Calculated properties

HSE06 run on guanajuatite (Bi2Se3), Bi(Se) defect, Wyckoff 4c, x = 0.22, y = 0.25, z = 0.3 finished: trap level E_t − E_v (3+/1+) = 0.74 eV, trap depth E_c − E_t (3+/1+) = 0.78 eV, trap level E_t − E_v (1+/1−) = 0.96 eV, trap depth E_c − E_t (1+/1−) = 0.57 eV
r2SCAN run on Rb3ScF6 (rubidium scandium fluoride) (Fm-3m, cubic) finished: mean atomic volume = 19.8 Å3/atom
r2SCAN + spin-orbit coupling run on LiMnScCl6 (P-31c) finished: magnetic anisotropy energy density = -0.047 MJ/m³, E_MAE = -0.058 meV per magnetic atom
r2SCANh run on CdI2-type ZrSe2 finished: computed E_g (direct) = 1.95 eV; vs experiment: smallest direct gap = 1.61 eV
r2SCAN with HSE06 band edges run on 15R-ZnS, Vac(S) defect, 3a site (0, 0, 0.58), most favorable growth conditions for the defect finished: formation energy at the VBM for charge state +2 = -1.12 eV, formation energy at the VBM for charge state +1 = 0.88 eV, formation energy at the VBM for charge state 0 = 2.04 eV, formation energy at the VBM for charge state -1 = 5.01 eV, formation energy at the VBM for charge state -2 = 7.98 eV
r2SCAN run on Mg2CdS3 (magnesium cadmium sulfide) (Fdd2, orthorhombic), T = 300 K finished: κ_L along a = 6.0 W/(m·K), lattice contribution to the b-axis thermal conductivity = 6.5 W/(m·K), phonon thermal conductivity parallel to c = 7.1 W/(m·K)
r2SCAN+U run on Ba2CaCuMn2F14 (C2/c, monoclinic) finished: mean atomic volume = 13.7 Å3/atom
r2SCAN run on Cu4FeS4 (copper iron sulfide) (I-42m, tetragonal) finished: magnetization = 0.31 T, spin polarisation P(E_F) = 100 %